When holes in the valence band of Ge1 Pt3 (space group I4/mcm) is calculated with r2SCAN + SOC (remark: The undoped crystal's own electrons and holes change the coefficient by 10 μV/K or more up to 10²¹ per cm³ at 300 K, up to 10²¹ at 600 K and up to 10²¹ at 900 K, and the second set's often at heavier doping and lower temperature too. Those values hang on the overlap, and on giving electrons and holes the same relaxation time. HSE06 gives these bands no gap), the maximum S²σ/τ at 300 K is 24 ×10¹⁰ W/(m K² s), the maximum S²σ/τ at 600 K is 35 ×10¹⁰ W/(m K² s) and the maximum S²σ/τ at 900 K is 23 ×10¹⁰ W/(m K² s).
When Au3 Ge4 In1 Sr2 (space group P-4m2) is calculated with r²SCAN, the DOS(EF) (with SOC) is 0.25 per eV per atom.
We ran r2SCAN+rVV10 on Tl5Te3 (space group I4/mcm) and found that its Tl 6s PDOS at EF (states/eV/Tl atom) is 0.12, its Tl 6p PDOS at EF (states/eV/Tl atom) is 0.067, its Te 5s PDOS at EF (states/eV/Te atom) is 0.011 and its Te 5p PDOS at EF (states/eV/Te atom) is 0.48.
When Ca5 Pt3 (space group I4/mcm) is calculated with r²SCAN, the reflectance at 450 nm is 37 %, the reflectance at 550 nm is 56 %, the reflectance at 633 nm is 61 % and the reflectance at 650 nm is 62 %.
When P1 Pt3 Sr1 (space group P4mm) is calculated with PBEsol, the bulk modulus B is 150 GPa.
We ran r2SCAN+rVV10 on Np1 Rb2 S6 U2 (space group C2/m) and found that its volume is 30.6 Å³ per atom.
We ran HSE06 on SrMg5P4 (space group P-3m1) and found that its calculated energy gap is 1.90 eV.
When Ag2 Cd1 Ge1 Te4 (space group I-4) is calculated with r2SCAN + SOC (remark: The undoped crystal's own electrons and holes change the coefficient by 10 μV/K or more up to 10¹⁸ per cm³ at 300 K, up to 10¹⁹ at 600 K and up to 10²⁰ at 900 K, and the second set's often at heavier doping and lower temperature too. Those values, of which some even have their sign reversed, hang on the gap, and on giving electrons and holes the same relaxation time. r2SCAN usually makes a gap too narrow. HSE06 gives these bands a gap of 0.61 eV), the intrinsic Seebeck coefficient along the a axis at 300 K is -263 uV/K, the intrinsic Seebeck coefficient along the a axis at 600 K is -143 uV/K, the intrinsic Seebeck coefficient along the a axis at 900 K is -89 uV/K, the intrinsic c-axis thermopower at 300 K is -242 uV/K, the intrinsic c-axis thermopower at 600 K is -103 uV/K and the intrinsic c-axis thermopower at 900 K is -5 uV/K.
When K2MgMo2O8·2H2O (space group P-1) is calculated with a hybrid's calculation of manganese's light (HSE06 ΔSCF on r2SCAN+U's structure, scaled to measurement), the emission energy Eem of Mn²⁺ is 1.647 eV.
We ran HSE06 on Ba2FeCl6 (space group P21/c) and found that its calculated direct gap Eg^dir is 3.98 eV.
We ran r2SCAN+U on Cl5 Li1 Np1 (space group C2/c) and found that its shortest Li–Cl distance is 2.36 angstrom and its shortest Np–Cl distance is 2.58 angstrom.
We ran r2SCAN, of the electrons alone, at long wavelengths on zircon-type scandium orthovanadate (space group I4_1/amd) and found that its optical anisotropy Δn is 0.187 and its refractive index n is 2.160.
When Ba2 Cu1 Ir1 O6 (space group I4/m) is calculated with r²SCAN, the bulk modulus B is 123 GPa.
We ran r²SCAN on Pd1 Pt1 Ti6 (space group Pm-3) and found that its real part of the dielectric constant at a wavelength of 633 nm is -12 and its imaginary relative permittivity (2nk) at 633 nm is 24.
We ran r²SCAN on Co2 Ge2 La3 (space group Immm) and found that its net magnetization is 0.31 μ_B/atom.
When B2 HfRu is calculated with BLYP, the volume is 17.8 Å³ per atom. In the lab, it shows a volume of 16.90 Å³/atom (diffraction).